At the PET-MAD-S 1.6 (machine-learned potential) level, BeTe [#216] ((110) plane strained biaxially by +3.6%) shows a mean lattice thermal conductivity at 300 K of 44.80 W/(m K) and a mean lattice thermal conductivity at 300 K with a single isotope of each element of 57.24 W/(m K). According to PBEsol, SrPbZr2O6 [#123] has a formation energy of -2.9 eV per atom. At the r2SCAN+rVV10 level, a (001)-oriented surface of Ba2ZnBiN [#11] shows a surface energy of 0.6 J/m². According to PBEsol with the coupling to phonons, PaPt3 [#194] has a Sommerfeld coefficient γ of 5.76 mJ/(mol K²). At the r2SCAN level, Ni4SiP [#31] shows a net magnetic moment of 0.0 μB per atom. At the PBEsol level, hcp Li shows a volume of 20 Å³ per atom. When it is measured, the volume is 21.34 Å³/atom (78 K, diffraction). According to r2SCAN, Zr2Ti3Si4 [#14] has a formation energy of -1.0 eV per atom. At the r2SCAN level, Y2CuGa [#38] shows a largest atomic moment of 0.07 μB, a magnetisation of 0.05 T, a size of the spin polarisation at Fermi level of 25 % and a lead of parallel spins over the best other order of 3 meV per magnetic atom. At the PBEsol level, the (100) surface of Te2Se [C2] (14.4 Å film) shows a calculated band gap of 0.5 eV. According to PET-OMat-S (machine-learned potential), rock-salt NbC [Fm-3m] (-0.8% biaxial strain in the (111) plane) has an energy relative to the unstrained cell of 2.188 meV/atom and a mean in-plane stress, positive in tension of -3.765 GPa. At the HSE06@PBE level, the (110) surface of ZnTe [F-43m] (13.1 Å film) shows a surface electron affinity of 3.2 eV. Experimentally, ZnTe (F-43m) has a surface electron affinity of 3.53 eV. According to PBEsol, TaTiMo [P3m1] (on the lattice of TaWMo) (remark: doubtful) has a mean Fermi velocity of 3.178 10⁵ m/s. At the MS2 level, a freestanding sheet of InSe (biaxial strain ε_∥ = +1.5%) shows a hole mass (harmonic mean over directions) of 4.243 m_e. According to r2SCAN, Pt3In7 [#229] has a formation energy of -0.5 eV per atom. At the r2SCAN+D3(BJ) level, a freestanding sheet of 3R-GaSe (layer number N = 1) shows a cleavage energy of 0.3 J/m². According to r2SCAN+rVV10, Cs4Zr3Br12 [R-3m] has a volume of 34 Å³ per atom. At the AMSET (r2SCAN's bands fitted to HSE06's, with spin-orbit coupling) level, SnICl [#62] (temperature: 300, bands: hse06, carriers: holes, doping: 19) shows a share of polar phonons in the pure crystal's scattering of holes at 300 K of 95 %, a rate at which polar phonons scatter holes in the pure crystal at 300 K of 440.8 per ps and a Seebeck coefficient with 10¹⁹ holes per cm³ at 300 K by AMSET of 471 μV/K. At the r2SCAN level, Ti2Cd [I4/mmm] (+0.8% biaxial strain in the (001) plane) shows a lowest optical phonon at the zone centre (negative if imaginary) of 104.3 cm⁻¹. According to r2SCAN+rVV10, LiH2PO4·H2O [#1] has a formation energy of -1.7 eV per atom. According to MEAM (force field), face-centered cubic Ir ((111)-plane biaxial strain: +1.5%, cell clamped out of plane) has an energy relative to the unstrained cell of 17.25 meV/atom and a mean in-plane stress, positive in tension of 12.44 GPa. According to PBEsol, Sr2SbH2 [#139] has a net magnetic moment of 0.0 μB per atom. According to PBEsol, ZnTeO4 [P2/c] has a mean electron effective mass of 0.22 electron masses. According to PET-OMAD-S (machine-learned potential), HgCdTe2 [P-4m2] has a bulk modulus of 39 GPa. At the PBEsol level, TiN: the TiN(001) surface with 1 N and 4 O added, structure 96cb8f shows an energy from the start of -7.18 eV.